Computed values

Q: What does r²SCAN+rVV10 give for Hg(ClO3)(OH) (space group Pbcm)?
A: The bulk modulus is 38 GPa.

Task: estimate the DFT-r2SCAN result for LaPtGeO (space group P4/nmm).
Answer: bulk modulus 89 GPa

Task: estimate the DFT-r2SCAN result for YAsO (space group Imm2).
Answer: bulk modulus 96 GPa

Q: What does vdW-DF3-opt2 give for zinc-blende cadmium selenide?
A: The bulk modulus is 49 GPa.
When CdSe (wurtzite, P63mc) is measured, the bulk modulus is 53 GPa.

Task: estimate the DFT-r2SCAN result for ZrPt6Ga (space group P4/mmm).
Answer: bulk modulus 237 GPa

Task: estimate the EAM (force field) result for FePt3Co12 (space group P4/mmm).
Answer: bulk modulus 184 GPa

Q: What does r²SCAN+U give for TlCuF6 (space group R-3)?
A: The bulk modulus is 39 GPa.

Q: What does r²SCAN+rVV10 give for Ca3EuO4 (space group P4/mmm)?
A: The bulk modulus is 116 GPa.

Task: estimate the DFT-PBEsol result for W2Tc5Ge2 (space group I4/mmm).
Answer: bulk modulus 280 GPa

Task: estimate the DFT-r2SCAN result for MnAgGa2 (space group P4/mmm).
Answer: bulk modulus 88 GPa

Task: estimate the r²SCAN+U result for Ni5ZrO4(BO3)2 (space group Pmc2_1).
Answer: bulk modulus 169 GPa

Q: What does DFT-r2SCAN give for Mg6AuBi2 (space group P-62m)?
A: The bulk modulus is 49 GPa.